r2SCAN run on Zr2BS [P63/mmc] finished: interband part of Im ε(ω) at a photon energy of 0.5 eV = 1.9, interband part of Im ε(ω) at a photon energy of 0.75 eV = 2.6, interband part of Im ε(ω) at a photon energy of 1 eV = 4.3, interband part of Im ε(ω) at a photon energy of 1.25 eV = 11, interband part of Im ε(ω) at a photon energy of 1.5 eV = 17, interband part of Im ε(ω) at a photon energy of 2 eV = 13
r2SCAN run on Ge2 La5 Pt1 [#55] finished: R at λ = 450 nm = 45 %, R at λ = 550 nm = 50 %, R at λ = 633 nm = 53 %, R at λ = 650 nm = 54 %
r2SCAN+rVV10 run on Lu2Br3 [C2/m] finished: hole mass 21° off [101] = 2.0 m_0, hole effective mass along the b axis = 6.5 m_0, hole mass 9° off [10−1] = 19 m_0
LDA run on Ni2ZrSn [Fm-3m], compare: mixture finished: volume in the local-density approximation = 14.68 Å3/atom, formation energy in the local density approximation = -0.563 eV per atom [experiment: volume 15.38 Å³/atom (diffraction)]
r2SCAN with HSE06 band edges run on Hf1 Mg2 O4 [#12], point defect Dy_Mg, in the growth that favours it most (remark: further charges may be stable) finished: charge-state +1 formation energy (E_F at the VB maximum) = -3.15 eV, charge-state 0 formation energy (E_F at the VB maximum) = 1.49 eV, charge-state -1 formation energy (E_F at the VB maximum) = 7.50 eV
Boltzmann equation in r2SCAN, with S's mass set to 127.6 run on stannite Cu2ZnGeS4, temperature: 300, mass of: S, mass: 127.6 finished: off-diagonal share of the phonon thermal conductivity at 300 K from r2SCAN Boltzmann transport with one atomic species assigned a different mass = 1.62 %, four-phonon contribution to the total scattering rate of heat-carrying phonons at 300 K with one element's mass modified (BTE, r2SCAN) = 15.4 %, mean free path above which phonons carry half of the heat at 300 K (Boltzmann transport equation, r²SCAN, altered mass for one element) = 99.2 nm, lattice thermal conductivity along the a axis at 300 K from the Boltzmann transport equation in r2SCAN with the atomic mass of one element changed = 9.31 W/m-K, b-direction κ_ph at 300 K from the Peierls–Boltzmann equation at the r²SCAN level, with one element assigned a different atomic mass = 9.31 W/m-K, c-axis lattice thermal conductivity at 300 K from the Boltzmann transport equation in r2SCAN with the atomic mass of one element altered = 7.68 W/m-K
HSE06 run on Ca2FeTa2O8 [C2/c] finished: max abs(m) in Fe atomic spheres = 3.43 μ_B
r2SCAN run on Ni2 Rh1 Zn3 Zr3 [#189] finished: zirconium 4d density of states at the Fermi energy per eV per zirconium atom = 1.01, nickel 3d density of states at the Fermi energy per eV per nickel atom = 0.37, rhodium 4d density of states at the Fermi energy per eV per rhodium atom = 0.43, zinc 3d density of states at the Fermi energy per eV per zinc atom = 0.013
PET-OMat-S (machine-learned potential) run on BaCaMo4O8 [Amm2], +2.4% uniaxial strain along [001] (remark: doubtful: it relaxed to a cell whose proportions differ from the given one's by over 8%) finished: lowest zone-centre optic mode frequency (negative when imaginary) = 66.04 cm⁻¹
r2SCAN with HSE06 band edges run on LuNbO4 [P2/c], Nb on Lu's site finished: (2+/+) thermodynamic transition level above the valence band edge = 3.05 eV, (2+/+) thermodynamic transition level below the conduction band edge = 1.93 eV, (+/0) thermodynamic transition level above the valence band edge = 4.07 eV, (+/0) thermodynamic transition level below the conduction band edge = 0.90 eV, (0/-) thermodynamic transition level above the valence band edge = 4.41 eV, (0/-) thermodynamic transition level below the conduction band edge = 0.56 eV
r2SCAN run on C6 Ti5 Zr1 [#12] finished: electric field gradient V_zz at Zr = -0.04 ×10²¹ V/m²
r2SCAN+U shifted to the HSE06 gap run on maricite NaFePO4 finished: static refractive index n(0) = 1.68, high-frequency dielectric constant = 2.83, index of refraction at 589 nm = 1.70, Δn (long-wavelength limit) = 0.009, birefringence Δn at 589 nm = 0.010, ν_d = 48 [experiment: refractive index 1.695 (maricite, at 589 nm)]